Values from experiment

[experimental] Ba2HN (R-3m, hexagonal axes, 12 atoms per cell, 293 K, diffraction): unit cell volume = 287.7 Å³, or 23.97 Å³ per atom
[experimental] C10H8Cl2Fe (C2/c, 84 atoms per cell, 173 K, diffraction): unit cell volume = 911.3 Å³, or 10.85 Å³ per atom
[experimental] Nd2InGe2 (P4/mbm, Z = 2, X-ray diffraction): unit cell volume = 243 Å³, or 24.30 Å³ per atom
[experimental] NdHSO5 (P21/c, Z = 4, 293 K, diffraction): unit cell volume = 365.5 Å³, or 11.42 Å³ per atom
[experimental] KLiP2O6 (C2/c, Z = 16, diffraction): unit cell volume = 2255 Å³, or 14.09 Å³ per atom
[experimental] HoNiIn (Fe2P type, P-62m, Z = 3): unit cell volume = 181.9 Å³, or 20.21 Å³ per atom
[experimental] Cs2NaCrCl6 (cubic, Fm-3m, 40 atoms per cell): unit cell volume = 1061 Å³, or 26.53 Å³ per atom
[experimental] BaYb2NiO5 (Pnma, Z = 4, diffraction): unit cell volume = 477.1 Å³, or 13.25 Å³ per atom
[experimental] EuCdPd (Pnma, 12 atoms per cell, diffraction): unit cell volume = 283.3 Å³, or 23.61 Å³ per atom
[experimental] AuCd (β, cP2, Pm-3m, Z = 1): unit cell volume = 36.93 Å³, or 18.46 Å³ per atom
[experimental] LaCo5 (P6/mmm, Z = 1): unit cell volume = 90.36 Å³, or 15.06 Å³ per atom
[experimental] CuH2Pb2I2BrO2 (I41/acd, 160 atoms per cell, 298 K, diffraction): unit cell volume = 3454 Å³, or 21.59 Å³ per atom